Simulation summary

Dy2Fe2Si2C (space group C2/m); r²SCAN (remark: metallic, and in good metals electrons carry most of the heat); B/G 1.39; longitudinal sound velocity vL 5.30 km s⁻¹; speed of sound (transverse waves) 3.21 km s⁻¹; average speed of sound 3.55 km s⁻¹; θ_Debye 423 K; minimum lattice thermal conductivity 1.0 W/(m K)
V5Ru3 (space group Cmmm); r²SCAN; ε2 at 3 eV excluding the intraband (Drude) term 32; ε2 at 5 eV excluding the intraband (Drude) term 13
Ba2IrPtZn6 (space group Fm-3m), (100) facet, a half-occupied layer of Ba2Zn2 termination above IrPtZn4; r²SCAN; directionally averaged tensile surface stress 0.9 N/m
Nb3Ru5B2 (space group P4/mbm); r²SCAN; plasma frequency 2.72 eV; root mean square (RMS) electron velocity on the Fermi surface 4.31 ×10⁵ m/s; ρ0λ product 31.6 ×10⁻¹⁶ Ω m²; min. plasma freq. 1.26 eV; largest intraband plasma frequency 4.36 eV; ρ × λ (best axis) 13.8 ×10⁻¹⁶ Ω m²
Ni2Mo3O8 (space group P6_3mc); PBEsol+DMFT (remark: doubtful: a label or description may not fit the structure that was computed); computed band gap 0.67 eV [expt.: band gap = 1.7 eV (polar hexagonal A2Mo3O8 (kamiokite type), single crystal, optical transmittance)]
Sr2PtAgZn6 (space group C2/m); r²SCAN; Pt 5d orbital occupancy per atom 9.4; occupied Pt 5d band centre relative to EF -3.16 eV; Ag 4d orbital occupancy per atom 9.9; occupied Ag 4d band centre relative to EF -5.18 eV; Zn 3d orbital occupancy per atom 10; occupied Zn 3d band centre relative to EF -7.61 eV
MnRu2Rh9 (space group P-1); r²SCAN; formation energy -0.04 eV per atom
NaCoF6 (space group R-3), on the lattice of NaIrF6; GGA-PBEsol (remark: doubtful: two programs disagree under PBEsol); highest spin magnetic moment among all atomic sites 1.322 Bohr magnetons